tetragonal Mn₂IrGa [P4/mmm] by DFT-r2SCAN => states at the Fermi level per eV per atom of its element (Mn 3d) 0.41, states at the Fermi level per eV per atom of its element (Ir 5d) 0.45, states at the Fermi level per eV per atom of its element (Ga 4s) 0.12, states at the Fermi level per eV per atom of its element (Ga 4p) 0.23
trigonal SrNiTeO₆ [P312] by DFT-r2SCAN => bulk modulus 112 GPa
Cd3ZnO4 [Pmn21], Mn on Zn's site by DFT-HSE06 (remark: further charges may be stable) => transition level above valence band (+2/+1) 0.45 eV, transition level below conduction band (+2/+1) 0.85 eV
hexagonal CoNi₃ [P6₃/mmc] by r²SCAN with spin–orbit coupling => magnetic anisotropy constant 1.23 MJ/m³, magnetic anisotropy energy 0.081 meV per magnetic atom, magnetic anisotropy field 2.7 T, magnetic hardness parameter 1.10, bound on the energy product 255 kJ/m³, spin magnetisation 1.13 T [measured: CoNi3 (alloy, Fm-3m): saturation moment per atom 0.9625 μB (magnetic induction)]